First-principles data

Calculations on Ti3W2 (space group R-3m) with EAM (force field) (remark: without LO-TO splitting) yield a top optical phonon of 312 cm⁻¹. Calculations on Sr2Ag2TeSeF2 (space group P4mm) with DFT-r2SCAN yield a bulk over shear modulus of 2.12, a longitudinal sound speed of 3.82 km/s, a transverse sound speed of 2.06 km/s, a mean sound speed of 2.30 km/s, a Debye temperature of 246 K and a minimum lattice thermal conductivity of 0.57 W/(m K). With r2SCAN+rVV10, we obtain for Mg2Sn(111) on a K2MgH4(001) substrate a work of separation of 0.497 J/m², a shortest distance across of 2.09 Å and an interface dipole of 2.25 eV. Calculations on a K substitutional on Rb (4-fold site) in Rb2PdO2 (space group Cmc21) (1 of 12 replaced) with DFT-r2SCAN yield a substitution energy of -0.18 eV. With r2SCAN+rVV10, we obtain for CdSb6S8I4 (space group P-1) an elastic constant (C45) of 0.0 GPa, an elastic constant (C46) of -1.6 GPa and an elastic constant (C56) of -1.5 GPa. Calculations on monoclinic WO3 (space group P21/c) with DFT-PBEsol yield a volume of 13.7 Å³ per atom. In experiments on it, the volume is 13.22 Å³/atom (diffraction). Calculations on TbAl3 (space group R-3m) with DFT-r2SCAN yield an energy of formation of -0.47 eV per atom. With DFT-r2SCAN, we obtain for CuRhTe2 (space group P-3m1) a bulk modulus of 99 GPa. With DFT-r2SCAN, we obtain for Cs2KMn(CN)6 (space group P21/c) a bulk modulus of 16 GPa. Calculations on a Sr monovacancy in Sr2(NO3)(OH)3 (space group P-62m) (in equilibrium with the competing phases the host would decompose into) with r2SCAN with HSE06 band edges yield a formation energy with Fermi level at valence band top (charge +1) of 2.67 eV, a formation energy with Fermi level at valence band top (charge -1) of 5.79 eV and a formation energy with Fermi level at valence band top (charge -2) of 8.18 eV. Calculations on an I substitutional on Se in Ga2TeSe4 (space group I4/m) with r2SCAN+rVV10 with HSE06 band edges (remark: further charges may be stable) yield a zero phonon line (hole capture at charge 0) of 1.58 eV, a relaxation energy (hole capture at charge 0) of 0.67 eV, a mean phonon energy (hole capture at charge 0) of 16 meV, a lower bound on the Huang Rhys factor (hole capture at charge 0) of 42.9, a classical barrier to nonradiative capture (hole capture at charge 0) of 0.31 eV and an emission peak if radiative (hole capture at charge 0) of 0.91 eV. With r2SCAN + SOC, we obtain for Fe4Co (space group I4/m) an orbital moments (spins along c, Co) of 0.063 μB and an orbital moments (spins along a, Co) of 0.061 μB. Calculations on ScSn2TaO6 (space group Amm2) with PET-OMAD-S (machine-learned potential) yield a shear modulus (Hill average) of 48.10 GPa, a Young's modulus (Hill average) of 126.3 GPa, a Poisson's ratio (Hill average) of 0.313, a longitudinal speed of sound in a polycrystal of 5.084 km/s, a transverse speed of sound in a polycrystal of 2.651 km/s and an elastic Debye temperature of 370.2 K. Calculations on La3Pd4Cu2 (space group C2/m) with DFT-r2SCAN yield a unscreened plasma energy of free electrons of 3.48 eV, a least unscreened plasma energy over polarisations of 2.89 eV, a lowest plasmon of 9.59 eV, a sunlight absorbed by an opaque piece of 47 %, a daylight through a 10 nm film of 25 % and a width of hyperbolic range of 0.00 eV. With r2SCAN+rVV10, we obtain for C2H7N (space group P21/c) a gap slope with pressure of 341 meV/GPa, a theoretical gap slope with log volume of -3.56 eV, a theoretical least direct gap slope with log volume of -3.51 eV and a hydrostatic bulk modulus of 10.4 GPa. With DFT-PBEsol, we obtain for La2Mn17 (space group R-3m) (remark: doubtful; without LO-TO splitting) a top optical phonon of 329 cm⁻¹. With DFT-r2SCAN, we obtain for Mg3Zn2Ga2 (space group Immm) a states at the Fermi level per eV per atom of its element (Zn 3d) of 0.008, a states at the Fermi level per eV per atom of its element (Ga 4s) of 0.053 and a states at the Fermi level per eV per atom of its element (Ga 4p) of 0.42. With DFT-r2SCAN, we obtain for substitutional Co on the Ni site at the NiSi(010)/Si(001) interface (2D concentration of 1.69×10¹⁴ atoms per cm²) (remark: an idealized interface; this method failed its lab check) a segregation energy (from the interior of NiSi) of -0.09 eV and a shift of the electron barrier (doped less clean) of 0.01 eV. Calculations on Ce3CuSnS7 (space group P63) with DFT-r2SCAN yield a mean electron mass of 13.00 electron masses. Calculations on the (010) surface of In2GaP2Sb (space group Cm) (8.4 Å thick film) with DFT (LDA) yield a surface electron affinity of 4.10 eV. With DFT-r2SCAN, we obtain for a neutral Bi monovacancy in CdBiS2Cl (space group C2/m) (30-site supercell) (remark: doubtful) a largest spin moment on one atom of 0.809 μB. Calculations on Mg4Hg11VS16 (space group Fmm2) with r2SCAN+rVV10 yield an energy of formation of -0.59 eV per atom. Calculations on HfFePt2 (space group I4/mmm) with DFT-r2SCAN yield a resistivity times mean free path along worst axis of 14.7 ×10⁻¹⁶ Ω m² and a spin polarisation of current of -8 %. Calculations on CdGaAsS (space group R3m) with GW (G0W0 from r2SCAN) yield a theoretical band gap of 1.54 eV. With r2SCAN with HSE06 band edges, we obtain for a Hg monovacancy in HgRh2Se4 (space group Fd-3m) (remark: further charges may be stable) a zero phonon line (hole capture at charge -2) of 0.60 eV, a relaxation energy (hole capture at charge -2) of 0.05 eV, an emission peak if radiative (hole capture at charge -2) of 0.55 eV and an emission width at 300 K (hole capture at charge -2) of 0.12 eV. With r2SCAN with HSE06 band edges, we obtain for a Sb substitutional on Sn in Ruddlesden–Popper Ba3Sn2O7 (in the growth limit that most favours this defect) (remark: further charges may be stable) a formation energy with Fermi level at valence band top (charge +1) of -3.04 eV. Calculations on La2Ni4Ge3Sb (space group P-4m2) with DFT-r2SCAN yield an electrons per atom (filled shells, La 5d) of 2.3, a band centre from the Fermi level (filled shells, La 5d) of -2.83 eV, an electrons per atom (filled shells, La 4f) of 0.2, a band centre from the Fermi level (filled shells, La 4f) of -1.85 eV, an electrons per atom (filled shells, Ni 3d) of 8.9 and a band centre from the Fermi level (filled shells, Ni 3d) of -1.96 eV. Calculations on alpha-Ca3N2 with DFT-r2SCAN yield a mean Bader basin volume (Ca) of 14.5 Å³ and a mean Bader basin volume (N) of 24.6 Å³. Calculations on the (110) surface of ordered Hf0.5Ti1.5CN (space group P4mm) (6.5 Å thick film) with HISS yield a work function of 3.14 eV. With r2SCAN+rVV10, we obtain for C9H9Br3 (space group P-1) an elastic constant (C24) of 1.0 GPa, an elastic constant (C25) of -2.1 GPa, an elastic constant (C26) of -0.4 GPa, an elastic constant (C34) of 0.6 GPa, an elastic constant (C35) of -6.5 GPa and an elastic constant (C36) of -1.3 GPa. Calculations on Ba2Cu3O6 (space group P2/m) with DFT-r2SCAN yield a shear modulus of 23.3 GPa, a Young's modulus of 63.8 GPa, a Poisson ratio of 0.37, a density of 5.39 g/cm³, a hydrostatic bulk modulus of 72.7 GPa and a universal anisotropy index of 5.9. With DFT-r2SCAN, we obtain for IrPtSn2 (space group Pmma) a colour CIELAB (L*) of 78, a colour CIELAB (a*) of -1, a colour CIELAB (b*) of 4 and a colour CIELAB (C*) of 4.